Simulation summary

According to r²SCAN, Fe3Pd4Pt (space group Pmma) has an atomic volume of 14.1 A^3/atom.
At the r²SCAN level, Y2Ni3Ge4 (space group No. 64) shows an atomic volume of 16.0 A^3/atom.
At the HSE03 level, Ga5N2As3 (space group No. 160) (P = 3 GPa) shows an atomic volume of 17.5 A^3/atom.
At the DFT-LDA level, Sc4Zr2In2ON (space group No. 139) shows an atomic volume of 16.8 A^3/atom.
At the r²SCAN level, WCr22C6 (space group No. 225) shows an atomic volume of 10.6 A^3/atom.
At the r²SCAN level, BaSr2Pd2 (space group P4/mbm) shows an atomic volume of 31.3 A^3/atom.
At the r²SCAN level, Ca2Rh3IrSn4 (space group P-4m2) shows an atomic volume of 21.3 A^3/atom.
According to GGA-PBEsol, zirconium(IV) silicate (ZrSiO4) (space group No. 141) has an atomic volume of 10.9 A^3/atom. In the lab, ZrSiO4 (I41/amd) shows a volume of 10.95 Å³/atom (diffraction).
At the r²SCAN level, Ni11IrTe8 (space group No. 6) (non-spin-polarized) shows an atomic volume of 17.6 A^3/atom.
At the r²SCAN+rVV10 level, AlGeBi (space group P2/m) shows an atomic volume of 26.1 A^3/atom.
According to rVV10, elemental fluorine (F) (space group No. 166) (remark: doubtful: two programs disagree under rVV10) has an atomic volume of 14.2 A^3/atom.
According to r²SCAN, Ti5B6 (space group No. 65) has an atomic volume of 10.0 A^3/atom.
According to rev-vdW-DF2, CsZr3Te2 (space group No. 129) has an atomic volume of 32.4 A^3/atom.
According to r²SCAN, Pb4Sn2Ta2O13 (space group No. 20) has an atomic volume of 14.3 A^3/atom.
At the r²SCAN level, Cu10Al7 (space group No. 12) shows an atomic volume of 13.3 A^3/atom.
At the r²SCAN+U level, Ba2NiPdO5 (space group P21/c) shows an atomic volume of 16.0 A^3/atom.
At the r²SCAN+rVV10 level, CdIn4As4Se (space group No. 160) shows an atomic volume of 28.2 A^3/atom.
According to SevenNet-l3i5 (machine-learned potential), CdSiP2 (space group I-42d) (+2% biaxial strain in the (100) plane) has an atomic volume of 22.0 A^3/atom.
At the r²SCAN+rVV10 level, MoAu3P2 (space group No. 36) shows an atomic volume of 16.6 A^3/atom.
At the r²SCAN+rVV10 level, Rb2BeGeCl6 (space group No. 160) shows an atomic volume of 28.5 A^3/atom.
At the r²SCAN level, Y2RhGe6 (space group No. 64) shows an atomic volume of 19.7 A^3/atom.
According to DFT-LDA, GaAl2N3 (space group I4/mmm) (+0.8% biaxial strain in the (001) plane) has an atomic volume of 8.6 A^3/atom.
At the GGA-PBEsol level, γ''-NbNi3 (space group No. 139) (+1% [001] uniaxial strain) shows an atomic volume of 12.0 A^3/atom. In experiments on unstrained NbNi3 (I4/mmm), the volume is 12.14 Å³/atom (diffraction).
At the GGA-PBEsol level, MnIr2Ga4 (space group R-3m) shows an atomic volume of 14.8 A^3/atom.
At the r²SCAN+rVV10 level, silver tetraiodocadmate (Ag2CdI4) (space group No. 121) shows an atomic volume of 36.6 A^3/atom.
According to r²SCAN, Ni21Sn2B6 (space group No. 225) has an atomic volume of 9.9 A^3/atom.
At the HSE level, Sr2OsGa (space group No. 160) shows an atomic volume of 33.4 A^3/atom.
According to GGA-PBEsol, HfNb6C2N5 (space group No. 44) has an atomic volume of 10.8 A^3/atom.
According to GGA-PBEsol, Rb2CdF2Cl2 (space group No. 139) (P = 6 GPa) has an atomic volume of 20.3 A^3/atom.
At the r²SCAN level, Mg2Zn3CdS2Se4 (space group No. 1) shows an atomic volume of 23.7 A^3/atom.
According to GGA-PBEsol, NbVCl6 (space group Fm-3m) has an atomic volume of 27.0 A^3/atom.
At the r²SCAN level, Sc3ZrS4 (space group Pm-3m) shows an atomic volume of 17.7 A^3/atom.